Calculated properties

Crystal	Symmetry	Case	Theory	Remark	Result	measured
AgSbS2	R-3m	-	DFT-PBE	-	volume per atom 21.5 Å³/atom	AgSbS2 (C2/c): volume = 23.17 Å³/atom (diffraction)
CSiTaW	Pmm2	-	DFT-PBEsol	without LO-TO splitting	maximum zone-center phonon frequency (no LO-TO splitting) 669 1/cm	-
LiMnO4 (lithium permanganate)	Cmcm	-	r2SCAN, of the electrons alone	-	n 1.894; birefringence δ 0.071	-
Br3H4In2N	P-42m	-	DFT (r2SCAN)	-	crystal density 4.24 g cm⁻³; energy above the convex hull of competing phases 26 meV atom⁻¹; cohesive energy 2.92 eV atom⁻¹	-
CsTaTe3	P63/mmc	-	DFT (r2SCAN)	-	crystal density 6.19 g cm⁻³; cohesive energy 3.84 eV atom⁻¹; DOS at the Fermi level 0.35 per eV per atom	-
BaNi2Sb2	I4/mmm	-	DFT (r2SCAN)	-	volume per atom 22.9 Å³/atom	-
AlBSb2	-	sheet	PBE0@PBE	-	ionisation energy 5.39 eV	-
wurtzite gallium nitride	-	at 12 GPa	DFT-PBEsol	-	change in cell volume -5.395 %	-
Br2Ge2I5La6	C2/m	-	r2SCAN+rVV10	-	net transport spin polarization along the majority-spin direction 0.0 %; √⟨v_F²⟩ 3.60 10⁵ m/s; lowest plasma frequency ωp along any direction 0.71 eV; electron mean free path–resistivity product λρ_0 59.5 10⁻¹⁶ Ω m²; ρ0λ along the optimal transport axis 24.0 10⁻¹⁶ Ω m²; product of bulk resistivity and mean free path along the least favourable axis 313.2 10⁻¹⁶ Ω m²	-
GeSi3	P-4m2	-	hybrid DFT (HSE06)	-	calculated minimum direct energy gap 1.419 eV	-
GeSi	P-6m2	+3.6% biaxial strain in the (0001) plane	GFN1-xTB (tight binding)	-	strain energy Es 27.42 meV atom⁻¹; mean in-plane stress σ∥ (positive = tensile) 4.852 GPa	-
LaRuSi3	I4mm	-	DFT (r2SCAN)	-	volume per atom 18.1 Å³/atom	-